Computed values

PBEsol predicts that HgTe (F-43m) has a coefficient of linear expansion at 300 K averaged over the three principal axes of 5.572 ×10⁻⁶ K⁻¹, a mean Gruneisen parameter ⟨γ⟩ (300 K) of 0.598, a Cp (300 K) of 49.14 J/(mol K) and an absolute entropy at 298.15 K of 106.36 J/(mol K). As measured, HgTe (F-43m) has a linear thermal expansion coefficient of 4 10⁻⁶/K (zincblende, 300 K), a Grüneisen parameter of 0.46 (high-temperature value, thermal expansion), a heat capacity of 53.8 J/(mol K) (300 K) and a standard entropy of 27 cal/(mol K) (298 K).
PBE predicts that w-boron arsenide (BAs) has a lowest optical phonon frequency at Γ (imaginary shown as negative) of 132.8 cm⁻¹, a coefficient of linear expansion at 300 K averaged over the three principal axes of 4.272 ×10⁻⁶ K⁻¹, an in-plane (⊥ c) coefficient of linear thermal expansion at 300 K of 4.156 ×10⁻⁶ K⁻¹, a linear expansion coefficient α_∥c at 300 K of 4.504 ×10⁻⁶ K⁻¹, a mean Gruneisen parameter ⟨γ⟩ (300 K) of 0.820 and a Cp (300 K) of 34.86 J/(mol K). In experiments on BAs (F-43m), the Grüneisen parameter is 0.84 (300 K, from expansion and specific heat) and the heat capacity is 32.382 J/(mol K) (298.15 K). In experiments on BAs (zinc blende, F-43m), the linear thermal expansion coefficient is 4.2 10⁻⁶/K (300 to 773 K, powder XRD), the linear thermal expansion coefficient is 3.6 10⁻⁶/K (300 K, single-crystal XRD plus neutron powder diffraction) and the linear thermal expansion coefficient is 3.85 10⁻⁶/K (298 K, temperature-dependent X-ray diffraction).